Simulation summary

formula & symmetry & system & functional & remark & result & observed \\
\hline
Pd3Tl2Se2 & R-3m & - & r²SCAN & - & plasma energy in r2SCAN 3.01 eV; resistivity at 300 K of a square wire 8 nm wide in r2SCAN 104.0 μΩ cm; phonon-limited resistivity at 77 K by Ziman's formula in r2SCAN 17.38 μΩ cm; rise of the phonon-limited resistivity with temperature at 300 K in r2SCAN 0.34 % per K; Drude lifetime of the electrons at 300 K in r2SCAN 6.8 fs; ratio of the highest to the lowest resistivity by direction 1.05 & - \\
tetragonal Cl$_3$Cs$_2$I$_3$Sn$_2$ & P$\bar{4}$m2 & - & LDA & - & calculated smallest direct gap 0.682 eV & - \\
rhombohedral Bi$_2$Cs$_5$Cu & R$\bar{3}$m & - & HSE06 & - & calculated band gap 0.95 eV & - \\
orthorhombic Cs$_2$P$_3$ & Fmmm & - & r²SCAN+rVV10 & - & volume 35.0 Å³ per atom & volume 35.29 Å³/atom (diffraction) \\
tetragonal Pt$_4$S$_3$Te & I$\bar{4}$2m & - & PBEsol & - & density 10.34 g/cm³; mean distance to the nearest neighbour 2.353 Å; lattice constant a 5.063 Å; lattice constant c 12.58 Å; mean distance from S to its 4 nearest neighbours 2.351 Å; mean distance from Te to its 4 nearest neighbours 2.486 Å & - \\
CsCl-type RuZr & - & - & r²SCAN & - & density 9.22 g/cm³; energy above competing phases -218 meV/atom; cohesive energy 6.71 eV/atom; states at Fermi level 0.23 per eV per atom & - \\
rhombohedral NaO$_6$SbTi$_2$ & R3 & - & r²SCAN & - & density 4.71 g/cm³; energy above competing phases 48 meV/atom; cohesive energy 5.62 eV/atom & - \\
Yb2VO4 & P42/ncm & - & r²SCAN+U & - & energy of formation -3.19 eV per atom & - \\
tetragonal Na$_4$O$_5$U & I4/m & temperature: 300 & Boltzmann equation in PET-OMat, on a structure that the potential relaxed and DFT didn't & - & mean lattice thermal conductivity at 300 K by the Boltzmann equation in a learned potential 4.61 W/(m K); lattice thermal conductivity in its best direction at 300 K by the Boltzmann equation in a learned potential 6.21 W/(m K); lattice thermal conductivity in its worst direction at 300 K by the Boltzmann equation in a learned potential 3.81 W/(m K); ratio of the best direction's lattice thermal conductivity to the worst's at 300 K by the Boltzmann equation in a learned potential 1.63; mean lattice thermal conductivity with one isotope of each element at 300 K by the Boltzmann equation in a learned potential 4.61 W/(m K); mean width of the phonons, as a share of their frequency, at 300 K by the Boltzmann equation in a learned potential 3.9 % & - \\
BaSrNH & R3m & - & r²SCANh & - & volume 21.8 Å³ per atom & - \\
orthorhombic AuRbTe & Cmcm & temperature: 600, doping: 20 & a relaxation time of 10 fs in r²SCAN with spin-orbit coupling & - & peak power factor with electrons at 600 K for 10 fs 15.2 μW/(cm K²); peak power factor with holes at 600 K for 10 fs 25.0 μW/(cm K²) & - \\
Li4Ni3Fe4O11 & P1 & - & r²SCAN+U & - & largest atomic moment 3.96 μB; magnetisation 0.00 T; lead of parallel spins over the best other order -89 meV per magnetic atom & - \\
monoclinic Si & C2/m & - & Tersoff (force field) & - & volume 21.1 Å³ per atom & Si (Fd-3m): volume 20.02 Å³/atom (diffraction) \\
LaAuGe & P63mc & -0.75% biaxial strain in the (0001) plane & PBE & - & energy relative to the unstrained cell 1.449 meV/atom; mean in-plane stress, positive in tension -1.194 GPa & - \\
(001)-oriented B19 PtV surface & Pmma & - & PBE & - & surface energy 1.98 J/m² & - \\
orthorhombic GeO$_{12}$V$_5$ & Cmmm & - & r²SCAN & - & volume 9.7 Å³ per atom & - \\
IrPd3 & Pm-3m & - & PET-OMAD-S (machine-learned potential) & - & volume 14.3 Å³ per atom & - \\
hexagonal As$_3$Cu$_3$La$_2$ & P6$_3$22 & - & r²SCAN & - & density 6.22 g/cm³; energy above competing phases 181 meV/atom; cohesive energy 4.30 eV/atom & - \\
tetragonal CdNa$_2$S$_4$Sn & I$\bar{4}$2m & - & r²SCAN & - & density 3.15 g/cm³; energy above competing phases 50 meV/atom; cohesive energy 3.22 eV/atom & - \\
hexagonal CaClHO & P6$_3$mc & - & HSE06 & - & calculated band gap 6.95 eV & - \\
hexagonal GdNiSb & P6$_3$/mmc & - & PBE & - & volume 21.8 Å³ per atom & - \\
cubic Al$_3$GaP$_4$ & P$\bar{4}$3m & - & r²SCAN & doubtful: it includes the strain energy of another functional's geometry & energy of formation -0.69 eV per atom & - \\
rhombohedral Mo$_6$PbS$_8$ & R$\bar{3}$ & - & r²SCAN & - & density 5.99 g/cm³; energy above competing phases -14 meV/atom; cohesive energy 4.81 eV/atom; states at Fermi level 0.54 per eV per atom & density 6.18 g/cm³ (Chevrel) \\
monoclinic Li$_2$O$_3$Zr & - & - & r²SCAN & - & shear modulus 59 GPa; Young's modulus 150 GPa & - \\
face-centered cubic Hf & - & - & PET-OMAD-S (machine-learned potential) & - & longitudinal speed of sound in a polycrystal 3.309 km/s; transverse speed of sound in a polycrystal 1.479 km/s; elastic Debye temperature 178.2 K & Hf (P63/mmc): longitudinal speed of sound 3840 m/s, or 3.84 km/s (polycrystal), Debye temperature 254 K; Hf (hcp, P63/mmc): transverse speed of sound 2000 m/s \\
ZnWO4 & P2/c & - & r²SCAN & - & calculated band gap 3.23 eV & - \\
cubic CdLi & Fd$\bar{3}$m & using the LiAl cell parameters & PBEsol & - & resistivity at 300 K 5.9 μΩ cm & - \\
Sc2WB6 & P63/mmc & - & PBE & - & density 6.72 g/cm³; energy above competing phases 9 meV/atom; cohesive energy 6.82 eV/atom; states at Fermi level 0.12 per eV per atom & - \\
KScOF2 & P4/mmm & - & HSE06 & - & calculated band gap 5.61 eV & - \\
triclinic Ag$_2$AsO$_6$V & P$\bar{1}$ & - & r²SCAN & - & net moment 0.00 μB per atom & - \\
cubic CdSe & F$\bar{4}$3m & uniaxially strained by -2.4% along [001] & rSCAN & - & hole mass (harmonic mean over directions) 0.216 m_e; energy relative to the unstrained cell 1.243 meV/atom; uniaxial stress, positive in tension -0.553 GPa & unstrained CdSe (P63mc): hole mass 0.6 m_e \\
tetragonal AgCuHgI$_4$ & I$\bar{4}$ & - & r²SCAN+rVV10 & - & density 6.11 g/cm³; energy above competing phases 4 meV/atom; cohesive energy 2.25 eV/atom & - \\